Calculated properties

When Ti2O3 (P-1) is calculated with r2SCAN+U, the K is 169 GPa. In experiments on Ti2O3 (R-3c), the bulk modulus is 206 GPa (powder, synchrotron X-ray diffraction in a diamond anvil cell).